Computed values

Calculations on orthorhombic beryllium zinc telluride (BeZnTe2) (Pmn21) with r2SCAN yield a volume per atom of 25 Å³ per atom.
With BEEF-vdW, we obtain for bcc Pb a volume per atom of 33 Å³ per atom. Experimentally, Pb (Fm-3m) has a volume of 30.33 Å³/atom (diffraction).
Calculations on monoclinic Ru-Mo-Al-Co compound Ru2MoAl7Co (Cm) with r2SCAN+rVV10 yield a volume per atom of 14 Å³ per atom.
With HSE06, we obtain for tetragonal Hf-Pt compound Hf2Pt3 (I4/mmm) a volume per atom of 18 Å³ per atom.
Calculations on MoIrPt8 (P4/m) with MACE-MPA-0 (machine-learned potential) yield a volume per atom of 15 Å³ per atom.
Calculations on tetragonal lanthanum silver oxide (LaAg2O4) (I41/a) (+0.75% biaxial strain in the (001) plane) with r2SCAN yield a volume per atom of 14 Å³ per atom.
Calculations on trigonal Mo1 S1 Se2 Te1 W1 (P3m1) (+2% biaxial strain in the (0001) plane) with PET-MAD-S 1.6+D3(BJ) (machine-learned potential) yield a volume per atom of 22 Å³ per atom.
Calculations on tetragonal W-Pt-Cu compound WPt3Cu2 (P4/mmm) with PET-OMAD-S (machine-learned potential) yield a volume per atom of 14 Å³ per atom.
With rMS-RPBEl, we obtain for YSc2Ga3N6 (P-3m1) a volume per atom of 11 Å³ per atom.
With r2SCAN+rVV10, we obtain for orthorhombic Cd1 Cs1 P1 Se2 Th1 (Cmc21) a volume per atom of 32 Å³ per atom.
Calculations on tetragonal Ba1 S5 Si2 (I-42d) with r2SCAN yield a volume per atom of 25 Å³ per atom.
With r2SCAN+rVV10, we obtain for Sr2HgP2 (Cmc21) a volume per atom of 27 Å³ per atom.